Simulation summary

LAK run on Zn2MgP2 (P-3m1) finished: formation energy per atom = -0.5 eV per atom
r2SCAN run on MgSiAs2 (P-42c) finished: crystal density = 3.59 g/cc, energy above the convex hull of competing phases = 53 meV/atom, E_coh = 3.40 eV per atom
vdW-DF-cx run on MoNbTe (P4/nmm) finished: magnetic moment = 0.0 μB/atom
HSE06 run on K4H2O (R-3m) finished: calculated smallest valence-to-conduction band separation at the same k-point = 3.59 eV, crystal density = 1.67 g/cc
PBEsol run on MgNaGe (P4/nmm) finished: lowest ω_opt(Γ) (< 0 if imaginary) = 96.11 cm-1
HSE06+D3 run on ordered Sn0.2Si0.8 (Pnma) finished: magnetic moment = 0.0 μB/atom
r²SCAN+rVV10 run on AgScP2S6 (P-31c) (remark: without LO-TO splitting) finished: highest Γ-point phonon frequency = 567 cm-1
rev-vdW-DF2 run on CdCl2-type CdBr2, (0001)-plane biaxial strain: +2.4% (remark: without LO-TO splitting) finished: highest Γ-point phonon frequency = 148 cm-1
PBE run on PbCa3H2 (Cmcm) finished: cell volume per atom = 23 Å³/atom [measured: volume 22.45 Å³/atom (296 K, diffraction)]
LDA run on CsCl-type CdLa, pressurized to 2 GPa finished: cell volume per atom = 27 Å³/atom [measured: CdLa (Pm-3m) at ambient pressure: volume 29.66 Å³/atom (diffraction)]
r2SCAN run on Al3BeY (I4mm) finished: formation energy per atom = -0.3 eV per atom
PBEsol run on CaGeSi (I41md), wavelength: 300, thickness: 10 finished: minimum ħω_p over polarizations = 3.15 eV, R at 300 nm = 54 %, −ε1/ε2 at 300 nm = 0.47, color coordinate L* = 73, CIE a* = 7, b* component in CIE L*a*b* color space = -1
r²SCAN run on solid solution of 10 mol% CdTe in ZnTe, P-doped at a level of 10^20 cm⁻³, grown under hydrogen (10^0 bar, 1000 °C, anion share 0) and thermally annealed at 400 °C (remark: in holes, at the solubility limit) finished: log10 of the maximum achievable doping in cm⁻³ = 20.31
BLYP run on ordered Ta0.5Nb0.5P (P4/mmm) (remark: doubtful: it includes the strain energy of another functional's geometry) finished: formation energy per atom = -0.4 eV per atom
r2SCAN run on Ca2BeH6 (Fm-3m) finished: crystal density = 1.98 g/cc, E_coh = 2.92 eV per atom
r²SCAN+rVV10 run on Tl5V2Cl9 (F222) finished: cell volume per atom = 27 Å³/atom
PW91 run on Nb3CN (R3m), in the unit cell of Zr3CN finished: mean density of states in a window of roughly ±0.2 eV centred on EF = 0.710 states/eV per atom
r2SCAN run on Li2RbSb (Pmmn) finished: crystal density = 3.09 g/cc, energy above the convex hull of competing phases = -23 meV/atom, E_coh = 2.31 eV per atom
r²SCAN+rVV10 run on TiCs2O2F2 (Fmm2) finished: crystal density = 5.07 g/cc, energy above the convex hull of competing phases = 54 meV/atom, E_coh = 5.07 eV per atom
r²SCAN+U run on Cs2CrTiCl6 (P2/c) finished: largest atomic magnetic moment = 3.43 μ_B, magnetization = 0.00 T, energy by which FM order is favored over the best competing order = -73 meV per magnetic atom
PBE+D3(BJ) run on ordered WS1.5Se0.5 (Cm), two-dimensional (2D) nanosheet, number of layers: 3 finished: cleavage energy = 0.6 J/m2
r2SCAN run on Lu3Pd3Bi2As (P-62m) finished: formation energy per atom = -0.8 eV per atom
r2SCAN run on Hg15Mn2O3 (C2/m) finished: crystal density = 11.98 g/cc, E_coh = 1.56 eV per atom, electronic density of states at the Fermi level N(EF) = 0.26 per eV per atom
PBEsol run on YPd2Si2 (I4/mmm) finished: compression modulus = 145 GPa
HSE06 run on BiAuS2 (R-3m) finished: calculated smallest valence-to-conduction band separation at the same k-point = 1.41 eV
PET-OMat-S (machine-learned potential) run on BeZnS2 (P-4m2) finished: C44 = 58.33 GPa, Poisson's ratio (Voigt–Reuss–Hill average) = 0.261, polycrystalline P-wave velocity = 6.480 km/s, polycrystalline shear wave velocity = 3.687 km/s, Debye temperature from elastic wave velocities = 472.7 K
PBEsol with the coupling to phonons run on Y4SiSb2Br (I4/mmm) finished: Sommerfeld coefficient = 6.64 mJ/(mol K²)
r²SCAN+rVV10 run on MoK2O3Se (C2/m) finished: crystal density = 3.44 g/cc, energy above the convex hull of competing phases = 6 meV/atom, E_coh = 4.69 eV per atom
PBEsol, quasi-harmonic to first order run on Hg3Ca (Pm-3m) finished: mean linear thermal expansivity at 300 K calculated with the PBEsol functional = 33.3 ppm/K, PBEsol Grüneisen parameter γ at 300 K = 2.63, αV BT (300 K, PBEsol) = 4.53 MPa/K
r²SCAN, of the electrons alone, at long wavelengths run on ZnSb2O3Cl2 (Pnma) finished: double refraction = 0.056, refractive index = 1.986
RPBE+D3 run on AlGa2Sb3 (I-4m2) finished: harmonic mean of the directional hole effective masses = 0.088 mₑ
PBE+D3(BJ) run on cubic BN, -3% [110] uniaxial strain, lateral dimensions fixed finished: strain energy Es = 16.93 meV/atom, longitudinal stress in uniaxial tension (+) or compression (−) = -31.30 GPa